DFT results

PBEsol+DMFT gives IrNiSi3W in Pmm2, no. 25 a Sommerfeld coefficient γ of 10.500 mJ/(mol K²). PBEsol+DMFT gives the (10-10) surface of Ni3Pt in R-3m, no. 166 (film thickness 4.5 Å) a Sommerfeld coefficient γ of 105.84 mJ/(mol K²). r2SCAN predicts that Fe2P2Ti in P-3m1, no. 164 has an energy above hull (E_hull) of 139 meV per atom, a cohesive energy of the solid of 4.80 eV per atom, an electronic DOS g(EF) of 0.65 per eV per atom, a Sommerfeld parameter γ from the bare DOS at EF of 7.60 mJ/(mol K²) and a density of 5.41 g/cm3. r2SCAN predicts that YAg2Sn in Pmmn has an energy above hull (E_hull) of 104 meV per atom, a cohesive energy of the solid of 3.68 eV per atom, an electronic DOS g(EF) of 0.39 per eV per atom, a Sommerfeld parameter γ from the bare DOS at EF of 3.64 mJ/(mol K²), a density of 7.94 g/cm3 and a formation energy with SOC of -0.396 eV per atom. r2SCAN gives Ag2BaIn2 in I4/mmm, no. 139 an energy above hull (E_hull) of 36 meV per atom, a cohesive energy of the solid of 2.87 eV per atom, an electronic DOS g(EF) of 0.44 per eV per atom, a Sommerfeld parameter γ from the bare DOS at EF of 5.15 mJ/(mol K²) and a density of 7.08 g/cm3. r2SCAN predicts that Mo3Si2V3 in R32, no. 155 has an energy above hull (E_hull) of 0.0 meV per atom, a cohesive energy of the solid of 5.54 eV per atom, an electronic DOS g(EF) of 0.38 per eV per atom, a Sommerfeld parameter γ from the bare DOS at EF of 7.12 mJ/(mol K²) and a density of 7.58 g/cm3. r2SCAN gives NaSr3RuO6 in R-3c a constant-volume heat capacity at 50 K of 37 J/(mol K), a constant-volume heat capacity at 100 K of 104 J/(mol K), a constant-volume heat capacity at 200 K of 189 J/(mol K), a constant-volume heat capacity at 298 K of 227 J/(mol K), a constant-volume heat capacity at 600 K of 261 J/(mol K) and a constant-volume heat capacity at 1000 K of 270 J/(mol K). PBEsol+DMFT predicts that a thin film exposing the (100) face of NiS2 (thickness of about 9 Å, with substitution of the outermost S by Te) has a Sommerfeld coefficient γ of 6.252 mJ/(mol K²). PBEsol+DMFT predicts that Ti2W in I4/mmm (-3% biaxial strain in the (001) plane) has a Sommerfeld coefficient γ of 13.422 mJ/(mol K²). r2SCAN gives Lu2O7Sn2 in Fd-3m, no. 227 a V(300 K) of 12.57 Å³/atom, a density ρ at T = 300 K of 8.40 g/cm3, a bulk modulus K0 in the static approximation of 192 GPa, a bulk modulus of elasticity at 0 K of 188 GPa, a bulk modulus of elasticity at 300 K of 184 GPa and a Cp(300 K) of 218 J/(mol K). Experiment gives Lu2O7Sn2 (Fd-3m) a heat capacity of 212.4 J/(mol K) (powder, 298.15 K, adiabatic calorimetry). r2SCAN gives Nb9Co4Ge in I4/mcm an energy above hull (E_hull) of 39 meV per atom, a cohesive energy of the solid of 5.91 eV per atom, an electronic DOS g(EF) of 0.75 per eV per atom, a Sommerfeld parameter γ from the bare DOS at EF of 24.8 mJ/(mol K²) and a density of 8.72 g/cm3. r2SCAN+rVV10, harmonic predicts that Ba3Cl3P in Pm-3m, no. 221 has an ω_max (r2SCAN) of 245 cm⁻¹, a S_vib(298 K, r2SCAN) of 305.9 J/(mol K), a phonon ω_min (r2SCAN, negative if imaginary, else 0) of 0 cm⁻¹, a 1D u_rms(Ba) at 0 K (r2SCAN) of 0.0418 Å, a barium phonon band centre ωav (r2SCAN) of 85 cm⁻¹ and a r²SCAN average force constant of barium of 69 N/m. r2SCAN gives inverse Heusler InMn2Ni an energy above hull (E_hull) of 70 meV per atom, a cohesive energy of the solid of 3.48 eV per atom, an electronic DOS g(EF) of 0.46 per eV per atom, a Sommerfeld parameter γ from the bare DOS at EF of 4.36 mJ/(mol K²) and a density of 7.90 g/cm3. PBEsol+DMFT gives In3Mg3Ni2Zn in P-62m, no. 189 a Sommerfeld coefficient γ of 5.922 mJ/(mol K²). a learned potential, harmonic, at constant volume, without any electrons' part, on a structure that the potential relaxed and DFT didn't predicts that RhB in P63/mmc has a constant-volume heat capacity CV at 298 K (MLIP, harmonic approximation) of 39.2 J/(mol K). PBEsol gives O2Se in P212121, no. 19 a frequency of the lowest Γ-point optical mode (negative values denote imaginary frequencies) of 52.60 cm⁻¹, a coefficient of linear expansion at 300 K averaged over the three principal axes of 37.14 ppm/K, an average Grüneisen parameter at 300 K of 0.854, a constant-pressure heat capacity (Cp) at 300 K of 59.67 J/(mol K) and an entropy at 298.15 K of 71.01 J/(mol K). When O2Se (P42/mbc) is measured, the heat capacity is 58 J/(mol K). When O2Se (tetragonal, P42/mbc) is measured, the standard entropy is 66.7 J/(mol K) (298 K). PBEsol gives Cs2H6Pt in Fm-3m, no. 225 (remark: doubtful) a coefficient of linear expansion at 300 K averaged over the three principal axes of 38.21 ppm/K, an average Grüneisen parameter at 300 K of 1.425, a constant-pressure heat capacity (Cp) at 300 K of 126.99 J/(mol K) and an entropy at 298.15 K of 201.96 J/(mol K). r2SCAN gives Ir2Pt5Rh5 in C2/m, no. 12 an energy above hull (E_hull) of 50 meV per atom, a cohesive energy of the solid of 5.81 eV per atom, an electronic DOS g(EF) of 1.46 per eV per atom, a Sommerfeld parameter γ from the bare DOS at EF of 41.3 mJ/(mol K²), a density of 17.97 g/cm3 and a formation energy with SOC of 0.000 eV per atom. r2SCAN, harmonic predicts that BaHfN2 in P4/nmm, no. 129 has an ω_upper/ω_lower of the lowest phonon gap (r2SCAN, 1 if none) of 1, a zero-point vibrational energy (ZPVE) from the r2SCAN meta-GGA of 52.9 meV per atom and a S_vib(298 K, r2SCAN) of 108.4 J/(mol K). r2SCAN gives amorphous Co84B16 (remark: a learned potential made the glass) a S_vib(300 K) of 3.21 k_B per atom and a zero-point energy of 45.3 meV per atom. r2SCAN predicts that Ni7P4Sr2 in Pmn21, no. 31 has an energy above hull (E_hull) of 17 meV per atom, a cohesive energy of the solid of 4.57 eV per atom, an electronic DOS g(EF) of 0.59 per eV per atom, a Sommerfeld parameter γ from the bare DOS at EF of 18.1 mJ/(mol K²) and a density of 6.20 g/cm3. PBEsol+DMFT predicts that A15 GeMo3 has a Sommerfeld coefficient γ of 5.544 mJ/(mol K²). r2SCAN gives Ni2PtSi4 in R-3m an energy above hull (E_hull) of 2 meV per atom, a cohesive energy of the solid of 5.29 eV per atom, an electronic DOS g(EF) of 0.25 per eV per atom, a Sommerfeld parameter γ from the bare DOS at EF of 4.13 mJ/(mol K²), a density of 7.43 g/cm3 and a formation energy with SOC of -0.478 eV per atom. r2SCAN gives NbPdRu in C2/m, no. 12 an energy above hull (E_hull) of 77 meV per atom, a cohesive energy of the solid of 5.89 eV per atom, an electronic DOS g(EF) of 0.52 per eV per atom, a Sommerfeld parameter γ from the bare DOS at EF of 3.69 mJ/(mol K²) and a density of 10.81 g/cm3. r2SCAN gives La2Ni2Zn in Immm, no. 71 a constant-volume heat capacity at 50 K of 65.0 J/(mol K), a constant-volume heat capacity at 100 K of 103.0 J/(mol K), a constant-volume heat capacity at 200 K of 118.5 J/(mol K), a constant-volume heat capacity at 298 K of 122.0 J/(mol K), a constant-volume heat capacity at 600 K of 124.0 J/(mol K) and a constant-volume heat capacity at 1000 K of 124.5 J/(mol K). PBEsol+DMFT predicts that Co2AlSi2 in C2/m has a Sommerfeld coefficient γ of 3.870 mJ/(mol K²). r2SCAN, harmonic, at constant volume predicts that O2Sr in I4/mmm, no. 139 has a harmonic phonon specific heat Cph at 298 K using the r2SCAN functional of 63.9 J/(mol K). As measured, it has a heat capacity of 16.5 cal/(mol K) (298.15 K). PET-OMAD-S (machine-learned potential) predicts that PtRh in R-3m, no. 166 has an entropy at 298.15 K of 69.42 J/(mol K). PBEsol+DMFT gives Fe2GaGe in Fm-3m, no. 225 a Sommerfeld coefficient γ of 15.576 mJ/(mol K²). PBEsol predicts that GeHfO3 in R3m, no. 160 has a frequency of the lowest Γ-point optical mode (negative values denote imaginary frequencies) of 161.0 cm⁻¹, a ⟨ε∞⟩ of 4.927, a coefficient of linear expansion at 300 K averaged over the three principal axes of 2.958 ppm/K, an average Grüneisen parameter at 300 K of 0.434, a constant-pressure heat capacity (Cp) at 300 K of 100.60 J/(mol K) and an entropy at 298.15 K of 115.85 J/(mol K). PET-OMAD-S (machine-learned potential) predicts that Se2TeY2 in Immm, no. 71 has a frequency of the lowest Γ-point optical mode (negative values denote imaginary frequencies) of 33.87 cm⁻¹, a coefficient of linear expansion at 300 K averaged over the three principal axes of 8.591 ppm/K, an average Grüneisen parameter at 300 K of 0.748, a constant-pressure heat capacity (Cp) at 300 K of 121.10 J/(mol K) and an entropy at 298.15 K of 210.35 J/(mol K). r2SCAN+rVV10 gives K3Ce2HfS6 in C2/m an energy above hull (E_hull) of 45 meV per atom, a cohesive energy of the solid of 5.01 eV per atom, an electronic DOS g(EF) of 0.48 per eV per atom, a Sommerfeld parameter γ from the bare DOS at EF of 13.6 mJ/(mol K²), a density of 4.13 g/cm3 and a formation energy with SOC of -1.961 eV per atom.